Computed values

| Compound | Space group | Case | Functional | Remark | Result | experiment |
|---|---|---|---|---|---|---|
| Nb₃TeCl₇ | P3̄m1, trigonal | positive charge carriers (holes) | r2SCAN + SOC | The undoped crystal's own electrons and holes change the coefficient by 10 μV/K or more up to 10¹⁸ per cm³ at 600 K and up to 10²⁰ at 900 K, and the second set's often at heavier doping and lower temperature too. Those values, of which some even have their sign reversed, hang on the gap, and on giving electrons and holes the same relaxation time. r2SCAN usually makes a gap too narrow. HSE06 gives these bands a gap of 1.57 eV; The holes are so heavy that they may hop rather than move in bands, which the calculation assumes | Seebeck coefficient at 900 K and a carrier concentration of 1e+18 cm⁻³ -129 uV/K; Seebeck coefficient at 900 K and a carrier concentration of 1e+20 cm⁻³ 360 uV/K; Seebeck coefficient at 900 K and a carrier concentration of 1e+21 cm⁻³ 175 uV/K | - |
| KYbP₂O₇ | P2₁/c, monoclinic | - | r²SCAN | - | electron effective mass 39.00 m0 | - |
| TlV₂Cl₈ | C2/m, monoclinic | - | r2SCAN+U+rVV10 | - | closest V–Cl contact distance 2.18 Å; closest Tl–Cl contact distance 3.21 Å | - |
| BaSc₄Al₅ | P4/mmm, tetragonal | - | r²SCAN | - | real part of the relative permittivity at 633 nm -3.2; imaginary part of the relative permittivity at 633 nm 25 | - |
| Ca₃MgCdAl | I4/mmm, tetragonal | - | r2SCAN+SOC | - | density of states within about 0.4 eV of the Fermi energy 0.587 states/eV per atom; E_mix (ref. Ca₃Mg₂Al and Ca₃Cd₂Al, both P4/mmm) 4.191 meV atom⁻¹ | - |
| ZrAsO₄ | Cm, monoclinic | - | r2SCAN + SOC | - | SOC-corrected r2SCAN band gap 4.38 eV | - |
| Ni₂MnSnO₆ | R3, rhombohedral | - | r2SCAN+U | - | mh (∥ ab) 6.0 m0; hole effective mass along c 4.5 m0 | - |
| Pt₂Au | I4/mmm, tetragonal | - | PBEsol | - | lowest zone-centre optic mode frequency (negative when imaginary) 86.58 cm-1 | - |
| Ac₂SnCl₂ | P3̄m1, trigonal | - | r2SCAN+rVV10 | - | closest Ac–Cl contact distance 3.12 Å; closest Ac–Sn contact distance 3.35 Å | - |
| CoNiSi₄ | P4/mmm, tetragonal | temperature: 600 K | r²SCAN | - | median mean free path of heat-carrying phonons 14 nm; median group velocity vg of the heat carriers 4.0 km/s; median τ of heat-carrying phonons 3.6 ps | - |
| amorphous Si56Al30B14 oxide | - | - | r2SCAN+rVV10 | a learned potential made the glass | ρ 2.368 g/cm3; Young's modulus of elasticity 73.806 GPa; avg. CN of cations 3.904; average bond distance 1.637 Å; formation energy -2.952 eV per atom | - |
| PdPb₂ | I4/mcm, tetragonal | - | optB86b-vdW | - | longitudinal sound velocity 2.86 km/s; transverse sound speed cT 1.27 km/s; Debye temperature (ΘD) 148 K | Debye temperature 152 K (calorimetric, low-temperature specific heat) |
| I4/mmm TaNi₂(110) on top of Fd3̄m C(111) | - | - | r2SCAN+rVV10 | - | minimum distance across the interface d_min 2.09 Å | - |
| GaZr₇Mo₈O₃₂ | C2, monoclinic | - | r2SCAN+U | - | magnetic moment 0.31 μ_B/atom | - |
| UHBrCl | R3m | - | r2SCAN+rVV10 | - | occupation n_4p per Br atom 5.2; centre of gravity of the occupied Br 4p states with respect to the top of the valence band -4.47 eV; occupation n_3p per Cl atom 5.3; centre of gravity of the occupied Cl 3p states with respect to the top of the valence band -5.40 eV | - |
| Y₃CoAu | C2/m, monoclinic | - | r²SCAN | - | enthalpy of formation -0.34 eV per atom | - |
| YSbS₄ | P1̄, triclinic | - | r2SCAN+rVV10 | the crystal is unstable | S release energy relative to solid S -1.53 eV per S atom | - |
| MnSnPAs | I2₁2₁2₁, orthorhombic | - | r²SCAN | not the ground state | density of states within about 0.2 eV of the Fermi energy 0.509 states/eV per atom; spin polarization around the Fermi energy -23.31 %; largest single-site spin moment (m_max) 3.674 μB | - |
| Na₄EuGe₂S₆ | C2, monoclinic | - | r²SCAN | - | width of the fully spin-polarized energy window below the VBM 2.32 eV; CBM offset between the two spin channels 0.00 eV | - |
| In_Si substitutional impurity at the TiN(001)∥Si(001) interface | - | areal density 1.35 × 10¹⁴ cm⁻² | HSE06 | an idealized interface; the same calculation in r2SCAN failed its lab check | electron Schottky barrier height 0.81 eV; φB,p 0.34 eV | - |
| Cu₂ZnSiSeS₃ | P1, triclinic | - | r²SCAN | - | high-frequency dielectric constant ε∞ (r2SCAN) 7.18 | - |
| CeAg₂I₈ | C2/m, monoclinic | - | r2SCAN+rVV10 | - | E above hull 59 meV atom⁻¹; cohesive energy 2.67 eV per atom; mass density 4.97 g/cm3; formation energy E_f calculated with spin–orbit coupling (SOC) -0.640 eV per atom | - |
| Rb₂MnSe₂ | Ibam, orthorhombic | - | r2SCAN+rVV10 | - | highest lattice vibrational frequency 236 cm-1; zone-center wavenumber νLO of the highest longitudinal mode 236 cm-1; mean phonon frequency 110 cm-1; Debye temperature from the mean phonon frequency 210 K; maximum phonon gap width Δω_max 29 cm-1; E_ZPE 20.4 meV atom⁻¹ | - |
| BaSnRuO₅ | P1̄, triclinic | - | r²SCAN | - | magnetic moment 0.00 μ_B/atom | - |